Simulation summary

crystal, space group, case, experiment, functional, remark, result
potassium tantalum selenide (KTaSe3), P63mc, -, -, GGA-PBE, -, volume 29 Å³ per atom
MoTeSe, P3m1, -, -, r2SCAN+rVV10, -, energy of formation -0.5 eV per atom
chalcopyrite-type LiPN2, -, "+2% uniaxial strain along [100], other dimensions held", -, AM05, doubtful, hole mass (harmonic mean over directions) 1.214 m_e
Eu2PI, R-3m, -, volume = 32.98 Å³/atom (diffraction), GGA-PBE, -, volume 32 Å³ per atom
CrGaO3, R32, "neutral F interstitial, 40-atom cell", -, GGA-PBEsol, -, net spin moment of the cell 1.001 μB; largest spin moment on one atom 2.654 μB
sodium metaniobate, Pnma, -, -, r2SCAN meta-GGA, -, net moment 0.0 μB per atom
AlBP2, P3m1, -1% biaxial strain in the (11-20) plane, -, GGA-PBEsol, -, "shear modulus (Hill average) 72.24 GPa; Young's modulus (Hill average) 179.3 GPa; energy relative to the unstrained cell 2.777 meV/atom; mean in-plane stress, positive in tension -2.833 GPa; Poisson's ratio (Hill average) 0.241"
Y2MgAl3, R-3m, -, -, r2SCAN meta-GGA, -, net moment 0.0 μB per atom
alpha-stannous selenide, -, -, -, DD-RSH-CAM with spin-orbit coupling, -, calculated excess of the least direct gap over the band gap by DD-RSH-CAM 0.24 eV
ordered Ba0.5Sr0.5NiP, P-3m1, -, -, r2SCAN meta-GGA, -, volume 21 Å³ per atom
KMgPO4, Pna21, -, -, r2SCAN+rVV10, -, volume 14 Å³ per atom
zinc iridium sulfide (ZnIr2S4), Fd-3m, -, -, r2SCAN+rVV10, without LO-TO splitting, top optical phonon 410 cm⁻¹
Sr(BF4)2, I4/m, -, -, HSE06 hybrid DFT, -, calculated least direct gap 10.27 eV
ordered Cd0.75Hg0.25Te, P3m1, -, "Cd0.75Hg0.25Te (alloy, F-43m): optical gap = 1.03 eV (film, electrodeposited, annealed at 300 C, optical absorption)", GGA-PBEsol, doubtful: the gap is so narrow that the bands may be crossed or inverted, calculated band gap 0.1 eV
barium manganese iridium oxide (Ba2MnIrO6), P-3m1, -, -, r2SCAN+U, -, density 7.19 g/cm³; energy above competing phases 38 meV/atom
RbGaS3, P21/c, -, -, r2SCAN+rVV10, -, density 3.11 g/cm³; energy above competing phases 46 meV/atom; cohesive energy 3.58 eV/atom
calcium palladium silicide (CaPd2Si2), I4/mmm, -, -, "PBEsol, at 300 K with vibrations", -, volume at 300 K with vibrations by PBEsol 17.27 Å³ per atom
gallium aluminum arsenide (GaAl2As3), P3m1, "(11-20) facet, 8.0 Å film", -, GGA-PBEsol, -, surface electron affinity 4.3 eV
Ti3Mo3Ge2C, P-62m, -, -, r2SCAN meta-GGA, -, density 7.63 g/cm³; cohesive energy 5.60 eV/atom; states at Fermi level 0.49 per eV per atom
Nb3SBr7, P3m1, -, -, r2SCAN+rVV10, -, volume 25 Å³ per atom
sodium lithium chromium fluoride (Na2LiCrF6), Fm-3m, -, -, r2SCAN+U, -, energy of formation -3.1 eV per atom
calcium dicarbide-I, I4/mmm, at 15 GPa, -, GW (G₀W₀@PBE), -, calculated smallest direct gap 3.579 eV
tantalum tungsten rhenium sulfide (Ta2WReS2), P4mm, -, -, r2SCAN+rVV10, -, net moment 0.0 μB per atom
B2 ScAu, -, -, -, SCAN, -, bulk modulus 128 GPa